Simulation summary

* V5S8 [C2/m]: HSE (remark: doubtful: the run may have ended in a false, metastable or unconverged electronic or spin state) DOS within ~0.4 eV of EF 0.186 states/eV per atom, spin polarization around the Fermi energy 60.99 %, largest atomic spin magnetic moment 2.051 μB [measured: ordered moment = 1.5 μB (for V, neutron diffraction)]
* ScCoC [P42/mmc], spins ferromagnetic: r²SCAN DOS within ~0.4 eV of EF 0.460 states/eV per atom, spin polarization around the Fermi energy -10.62 %